Calculated properties

GGA-PBEsol gives rhombohedral NaLiTaNbO6 (R3) a static dielectric constant κ of 18.
r²SCAN gives K2GeF6 (P63mc) a static dielectric constant κ of 6.
GGA-PBEsol predicts that rhombohedral SrHgO2 (R-3m) has a static dielectric constant κ of 7.
r²SCAN predicts that orthorhombic LiMgVO4 (Cmcm) has a static dielectric constant κ of 9. In experiments on LiMgVO4 (Cmcm), the static permittivity is 9.1 (microwave dielectric measurement).
r2SCAN+D3(BJ)-ATM gives trigonal InAl3N4 (P3m1) (external pressure of 8 GPa) a static dielectric constant κ of 9.
r2SCAN+rVV10 gives rhombohedral CdCl2 (cadmium chloride) (R-3m) a static dielectric constant κ of 6.
r2SCAN+rVV10 predicts that monoclinic B2SO6 (C2) has a static dielectric constant κ of 4.
GGA-PBE predicts that trigonal BaCd2P2 (P-3m1) (-2.4% biaxial strain in (0001), no Poisson relaxation) (remark: doubtful) has a static dielectric constant κ of 22.
GGA-PBEsol predicts that tetragonal Cd2BeSeTe2 (I-4m2) (remark: doubtful) has a static dielectric constant κ of 11.
GGA-PBE predicts that trigonal GaAl5P6 (P3m1) has a static dielectric constant κ of 11.
HSE predicts that hexagonal KBeP (P63/mmc) has a static dielectric constant κ of 9.
GGA-PBE predicts that Ga4AlN5 (I-4m2) has a static dielectric constant κ of 10.
r2SCAN+rVV10 gives rhombohedral Na3YCl6 (sodium yttrium chloride) (R-3) a static dielectric constant κ of 6.
r²SCAN gives orthorhombic WO3 (tungsten trioxide) (P212121) a static dielectric constant κ of 41. Experiment gives WO3 (P21/c) a static permittivity of 300.
DFT-LDA gives corundum-type indium oxide (R-3c) a static dielectric constant κ of 12.
r2SCAN+rVV10 predicts that monoclinic Re2Sb4O13 (P21/c) has a static dielectric constant κ of 16.
GGA-PBEsol predicts that zinc-blende aluminum arsenide (F-43m) has a static dielectric constant κ of 12. When it is measured, the static permittivity is 10.1 (zincblende, 300 K).
GGA-PBEsol predicts that LiAlO2 (I41/amd) has a static dielectric constant κ of 14.
GGA-PBEsol predicts that Sc2O3 (R-3c) has a static dielectric constant κ of 20. As measured, Sc2O3 (Ia-3) has a static permittivity of 14.
r2SCAN+rVV10 predicts that monoclinic Mo4O11Br2 (C2) has a static dielectric constant κ of 11.
GGA-PBE predicts that monoclinic TaSbO5 (Pm) has a static dielectric constant κ of 35.
GGA-PBE predicts that BaSrO2 (R-3m) (-1.5% biaxial strain in the (0001) plane) (remark: doubtful) has a static dielectric constant κ of 31.
GGA-PBEsol predicts that CsCl-type CsBr (Pm-3m) (+2.4% biaxial strain in the (110) plane, other dimensions held) has a static dielectric constant κ of 9. In experiments on unstrained CsBr (CsCl type, Pm-3m), the static permittivity is 6.51.
GGA-PBE gives monoclinic YSc2InN4 (P2/m) (+1% [001] uniaxial strain) (remark: doubtful) a static dielectric constant κ of 60.